Formula; Symmetry; Case; Theory; Remark; Result; measured
1T-VCl2; -; -; r²SCAN+SOC; -; MAE per unit volume 0.034 MJ/m³; -
WMoCo6; P-6m2; -; DFT (r2SCAN); -; calculated E_gap 0.0 eV; -
RuRhZnSn; F-43m; -; DFT (r2SCAN); -; bulk modulus K 200 GPa; -
Cu2CdSiTeS3; Cm, monoclinic; -; DFT (r2SCAN); -; "hole polaron coupling constant α 0.81; electron Fröhlich coupling constant 0.37"; -
MoNiRh2; Pmmn, orthorhombic; -; DFT (r2SCAN); -; "electric field gradient (EFG) Vzz at molybdenum nuclei 2.39 ×10²¹ V/m²; asymmetry parameter η of the Mo EFG tensor 0.32; Mo NQCC (absolute value) 1.27 MHz; highest ν_NQR(Mo) 0.374 MHz; electric field gradient (EFG) Vzz at nickel nuclei -2.73 ×10²¹ V/m²; asymmetry parameter η of the Ni EFG tensor 0.81"; -
UAsSe; P4/nmm; -; DFT (r2SCAN); -; "stiffness coefficient c11 149 GPa; stiffness coefficient c12 65.2 GPa; stiffness coefficient c13 47.8 GPa; stiffness coefficient c33 129 GPa; stiffness coefficient c44 50.0 GPa; stiffness coefficient c66 72.2 GPa"; -
elpasolite Cs2LiYCl6; -; electrons in the conduction band; r²SCAN+SOC; -; "maximum PF/τ at 300 K 16 ×10¹⁰ W/(m K² s); maximum PF/τ at 600 K 32 ×10¹⁰ W/(m K² s); maximum PF/τ at 900 K 37 ×10¹⁰ W/(m K² s)"; -
rutile TiO2; -; Ag replacing Ti; r²SCAN with HSE06 band edges; -; "zero-phonon line for hole capture in charge state -3 1.86 eV; lattice relaxation energy for hole capture by the -3 charge state 0.63 eV; mean energy of the phonons coupled to hole capture by a centre of charge -3 75 meV; Huang–Rhys factor S (lower bound, hole capture, q = -3) 8.5; classical barrier for nonradiative hole capture in charge state -3 0.59 eV; peak emission energy Eem for hole capture at charge -3 (if radiative) 1.22 eV"; -
Tl3AgMn2Cl9; P-3m1; -; r²SCAN+U+rVV10; -; "Ag atomic magnetic moment μ(Ag) -0.19 μB; Mn atomic magnetic moment μ(Mn) 4.27 μB"; -
CrNbS5; P21/m, monoclinic; for T = 600 K; r²SCAN+rVV10; "metallic, and in good metals electrons carry most of the heat; the lattice part leaves out scattering by electrons, so may be too high"; "phonon thermal conductivity in the a direction inside one 100 nm grain 1.0 W/(m·K); lattice contribution to the thermal conductivity along b within one grain of size 100 nm 6.0 W/(m·K); lattice contribution to the thermal conductivity along c within one grain of size 100 nm 2.0 W/(m·K)"; -
SrNiH3; Pm-3m; -; r²SCAN, from the optical spectrum; -; ħω_p (Drude) 4.89 eV; -
BaPd2SbP(118) surface; I4/mmm, tetragonal; Ba-terminated, with Pd beneath; DFT (r2SCAN); -; surface formation energy 0.8 J/m2; -
BaCa(CO3)2; P21/m, monoclinic; Ca on the Ba site; r²SCAN with HSE06 band edges; -; "zero-phonon line for hole capture in charge state -2 5.40 eV; lattice relaxation energy for hole capture by the -2 charge state 3.09 eV; mean energy of the phonons coupled to hole capture by a centre of charge -2 56 meV; Huang–Rhys factor S (lower bound, hole capture, q = -2) 55.6; classical barrier for nonradiative hole capture in charge state -2 0.43 eV; peak emission energy Eem for hole capture at charge -2 (if radiative) 2.31 eV"; -
YHS; P-6m2, hexagonal; -; r²SCAN shifted to the HSE06 gap; -; "zero-frequency electronic refractive index 2.58; high-frequency dielectric constant 6.68; n at 589 nm 2.73; long-wavelength refractive-index anisotropy 0.025; optical birefringence at 589 nm 0.049; direct absorption edge (α = 1 μm⁻¹) 3.07 eV"; -
Ba2IrPdIn4; Amm2, orthorhombic; -; DFT (r2SCAN); -; "imaginary part of the interband dielectric function at 3 eV 10; imaginary part of the interband dielectric function at 5 eV 4.6"; -
H2TaNbO6; R3, rhombohedral; -; DFT (r2SCAN); -; hole conductivity effective mass (directional harmonic mean) 0.992 m0; -
HfTi2Te6; P-31m, trigonal; (0001) biaxial strain, ε = -2.4%; rev-vdW-DF2; doubtful: the average over energy may be far from the value at the Fermi level itself, and can even change the other way; DOS within ~0.2 eV of EF 0.504 states/eV per atom; -
Gd2PdAuSe5; P-1, triclinic; -; PET-OMat, harmonic, on a structure that the potential relaxed and DFT didn't; -; "frequency of the softest zone-centre optic mode with a machine-learning interatomic potential (negative when imaginary) 6 1/cm; highest Γ-point phonon frequency without LO-TO splitting (machine-learning potential) 254 1/cm; phonon ω_min over cell-doubling q (ML potential, < 0 if imaginary) 3 1/cm; MLIP minimum phonon frequency ω_min (negative if imaginary, otherwise 0) 0 1/cm; phonon ω_max (MLIP) 254 1/cm; average phonon frequency from a machine-learning interatomic potential 125 1/cm"; -
ordered W0.5Mo0.5S2; P-3m1, trigonal; -; hybrid DFT (HSE06); -; "calculated minimum vertical gap between the valence and conduction bands 1.88 eV; calculated band gap including spin-orbit coupling 1.31 eV; calculated min. direct gap (incl. SOC) 1.66 eV"; "W0.5Mo0.5S2 (alloy, 2H, P63/mmc): smallest direct gap = 1.94 eV (80 K, reflectance spectroscopy); W0.5Mo0.5S2 (alloy, P63/mmc): band gap = 1.4 eV (photoluminescence at ambient conditions)"
ordered Sn0.125Si0.875; P-4m2, tetragonal; (001) biaxial strain, ε = -1.2%; rSCAN; -; "strain energy 3.247 meV per atom; mean biaxial stress (tension positive) -2.032 GPa"; -
ordered InAs0.875P0.125; F-43m, cubic; electrons in the conduction band; HSE06+SOC; -; "maximum PF/τ at 300 K 0.68 ×10¹⁰ W/(m K² s); maximum PF/τ at 600 K 1.9 ×10¹⁰ W/(m K² s); maximum PF/τ at 900 K 3.6 ×10¹⁰ W/(m K² s)"; -
Zr4As3O; Cmmm, orthorhombic; -; DFT (PBEsol); -; volume per atom 18 Å³ per atom; -
Ca2MgRh3; P63/mmc, hexagonal; -; DFT (r2SCAN); -; formation energy from the elements -0.4 eV/atom; -
Eu3RuO7; Cmcm, orthorhombic; -; DFT (r2SCAN); -; "energy above the hull (EAH) 0.0 meV per atom; cohesion energy 5.55 eV/atom; crystallographic density Dx 7.64 g/cm3"; -